DFT results

## Al1 F6 Li1 Mg1 (P4_2nm)
r2SCAN results
atomic volume: 10.0 A^3/atom

## CsBF4 (cesium tetrafluoroborate) (P4/n)
r2SCAN results
atomic volume: 16.6 A^3/atom
lab value: CsBF4 (Pnma): volume = 18.12 Å³/atom (diffraction)